Compound & Symmetry & Theory & Volume per atom [Å³/atom] & expt. \\
\hline
AuTlP & C2/m & r2SCAN+rVV10 & 23.2 & - \\
BaIn$_{4}$P & Cmmm & r2SCAN & 28.8 & - \\
Ag$_{5}$Pb$_{2}$O$_{6}$ & Cm & r2SCAN & 16.8 & Ag5Pb2O6 (P-31m): volume 15.13 Å³/atom (diffraction) \\
sodium hydrogen fluoride (NaHF$_{2}$) & R-3m & r2SCAN & 11.4 & volume 11.98 Å³/atom (diffraction) \\
rock-salt rubidium chloride & - & r2SCAN & 35.8 & volume 35.60 Å³/atom (diffraction) \\
face-centered cubic hafnium metal & - & LAK & 23.6 & Hf (P63/mmc): volume 22.35 Å³/atom (diffraction) \\
Cs$_{2}$PtP$_{2}$ & Pmma & r2SCAN & 35.7 & - \\
Na$_{2}$Li$_{7}$As$_{3}$ & I4/mmm & r2SCAN & 15.7 & - \\